r2SCAN predicts that ZrTaNb (Imma) has an electrons per atom (filled shells, Zr 4d) of 2.9, a band centre from the Fermi level (filled shells, Zr 4d) of -1.06 eV, an electrons per atom (filled shells, Ta 5d) of 4.0, a band centre from the Fermi level (filled shells, Ta 5d) of -1.41 eV, an electrons per atom (filled shells, Nb 4d) of 4.4 and a band centre from the Fermi level (filled shells, Nb 4d) of -1.46 eV.

r2SCAN+rVV10 gives Ir3Si4(100) [Pnma]/LaOF(001) [P4/nmm] (remark: this method failed a lab check: work of separation) a work of separation of 1.24 J/m².

r2SCAN gives ScBe4C2N (R3m) a shear modulus of 200 GPa and a Young's modulus of 451 GPa.

r2SCAN+rVV10 shifted to the HSE06 gap gives Cs3NaAg2Bi2 (Pm) a refractive index at 589 nm (at 29° from a) of 3.44, a refractive index at 589 nm (along b) of 4.08 and a refractive index at 589 nm (at 42° from c) of 4.97.

r2SCAN gives Y4Pd12Cu (Im-3m, No. 229) a unscreened plasma energy of free electrons of 3.71 eV, a lowest plasmon of 9.09 eV, a sunlight absorbed by an opaque piece of 48 %, a daylight through a 10 nm film of 16 % and a mean interband ε2 from 800 to 2500 nm of 13.

HSE06+SOC gives the Hg0.3125Zn0.6875S–Si0.03125Ge0.96875 heterointerface on Al0.9375Ga0.0625As(110) a hole barrier from the first layer into the second of -1.614 eV, a calculated first layer's gap of 1.883 eV and a calculated second layer's gap of 0.674 eV.

r2SCAN+rVV10 gives BaAgBiS3 (P21/m) a rms displacement along one axis at 0 K (Ag) of 0.050 Å, a rms displacement along one axis at 0 K (Ba) of 0.041 Å, a rms displacement along one axis at 0 K (Bi) of 0.037 Å and a rms displacement along one axis at 0 K (S) of 0.056 Å.

r2SCAN gives Ba2AgSi (Amm2, No. 38) a states at the Fermi level of 0.60 per eV per atom.

r2SCAN+rVV10 predicts that Sr3AsBrCl2 (P4/mmm) has a bulk modulus of 36 GPa.

r2SCAN gives La2YAl2 (Immm) a field gradient Vzz (La) of 19.6 ×10²¹ V/m², a field gradient's asymmetry (La) of 0.74, a quadrupole coupling size (La) of 97.7 MHz, a highest NQR line (La) of 19.7 MHz, a field gradient Vzz (Y) of 11.5 ×10²¹ V/m² and a field gradient's asymmetry (Y) of 0.70.

HSE06@PBE gives the (110) facet of cubic lithium sulfide (film thickness 8.0 Å) a calculated band gap of 4.50 eV.

r2SCAN gives Sr4Al5Si6 (Cmc21, No. 36) a states at the Fermi level of 0.28 per eV per atom.

r2SCAN predicts that Y12Co6Ni (Im-3, No. 204) (remark: metallic, and in good metals electrons carry most of the heat) has a bulk over shear modulus of 2.33, a longitudinal sound speed of 3.82 km/s, a transverse sound speed of 2.00 km/s, a mean sound speed of 2.23 km/s, a Debye temperature of 232 K and a minimum lattice thermal conductivity of 0.53 W/(m K).

PBEsol+DMFT gives a sodium substitutional on calcium (Na_Ca) in CaCo2As2 (Cmme, No. 67) (on 1 of 6 sublattice sites) a largest lasting moment of a d shell in the paramagnet of 0.355 μB and a largest instantaneous moment of a d shell of 1.446 μB.

HSE06 gives Co4AsP3Se4 (Cm) (remark: doubtful: it includes the strain energy of another functional's geometry) a formation energy of -0.46 eV/atom.

PBEsol predicts that Y2MgCo5Ni4 (R3m, No. 160) has a volume of 13.4 Å³/atom.

PBEsol predicts that Ta5W4Ru (P4/mmm, No. 123) has an elastic constant C33 of 432.4 GPa, an elastic constant C44 of 86.69 GPa, a Poisson's ratio (Hill average) of 0.337, a longitudinal speed of sound in a polycrystal of 4.739 km/s, a transverse speed of sound in a polycrystal of 2.348 km/s and an elastic Debye temperature of 309.4 K.

r2SCAN gives Zr3SiC2 (P63/mmc, No. 194) a calculated band gap of 0.00 eV.

r2SCAN gives Ca2In3Ga2 (C2/m, No. 12) a formation energy of -0.45 eV/atom.

r2SCAN gives Bi2Ta3S6 (P63/mcm, No. 193) a plasma frequency of 2.48 eV, a rms Fermi velocity of 4.28 ×10⁵ m/s, a resistivity times mean free path of 35.8 ×10⁻¹⁶ Ω m², a lowest plasma frequency of 2.35 eV, a highest plasma frequency of 2.54 eV and a resistivity times mean free path along best axis of 30.3 ×10⁻¹⁶ Ω m².

r2SCAN predicts that T′-lanthanum cuprate (I4/mmm, No. 139) (remark: without LO-TO splitting) has a highest zone-center phonon of 493 cm-1. In the lab, La2CuO4 (Cmce) shows a highest zone-centre phonon of 684 cm⁻¹ (10 K, infrared reflectance with Kramers-Kronig analysis).

WC gives W4Ni3 (Cm) a density of states within about 0.2 eV of the Fermi level of 0.908 states/eV per atom.

r2SCAN predicts that VFe3Rh4 (Pmma, No. 51) has a field gradient Vzz (V) of -2.50 ×10²¹ V/m², a field gradient's asymmetry (V) of 0.04, a quadrupole coupling size (V) of 3.14 MHz and a highest NQR line (V) of 0.673 MHz.

r2SCAN predicts that Nb4B2SnTe (P-6m2, No. 187) has a lowest optical phonon at the zone centre (negative if imaginary) of 88.11 cm⁻¹.